DFT results

Formula; Space group; Case; expt.; Theory; Calculated band-gap energy [eV]
MgTe2; #58; -; -; HSE; 1.40
MgHfZrIn; #51; (1,1) superlattice; -; HISS; 0.00
GeAsS; #52; -; -; HSE; 2.59
Sr2ZnPtO6; P21/c; -; -; HSE; 0.52
HfMoN; P4/nmm; -; -; HSE; 0.00
BaSr2Sn3O9; C2; -; -; HSE; 3.25
KLiO; #216; -; -; HISS; 4.57
La2ZnNiS6; #2; -; -; r2SCAN+rVV10; 0.71
rhombohedral CsGeCl3; -; using the r2SCAN-rVV10 relaxed structure; -; mTASK; 2.78
Ca2InTaO6; #12; -; -; HSE; 5.38
TlGe2BO6; #88; -; -; r²SCAN; 4.74
ZnTi5N6; #12; -; -; r²SCAN; 0.00
SrMgCdSn2; #22; -; -; r²SCAN; 0.00
MgNbVO2F8; #8; uniaxial strain ∥ [100]: +1.2%; -; PBEsol+DMFT; 2.40
RhRuF6; #149; -; -; HSE; 2.50
WFe2Ni; #123; (001) in-plane biaxial strain of -1.6%; -; LDA; 0.00
PbS; P63mc; +2% biaxial strain in the (0001) plane, other dimensions held; unstrained PbS (Fm-3m): band gap 0.41 eV (powder, diffuse reflectance); r2SCAN0; 1.61
Ca2Co3Au; #166; +2% (10-10) biaxial strain, out-of-plane dimension fixed; -; PBEsol+DMFT; 0.00
MoW; #38; -; -; HSE; 0.00
Cd4SiS6; Cc; -; band gap 2.75 eV (monoclinic); HSE; 2.55
UNi2P2(100) surface; #139; 7.4 Å thick film; -; HSE; 0.00
C4H5ClN2O4; P21/c; -; -; HSE; 4.69
Rb3VSe4; #217; -; -; HSE; 2.11
Ba2Ca2Ni3C5; #12; -; -; r²SCAN; 0.00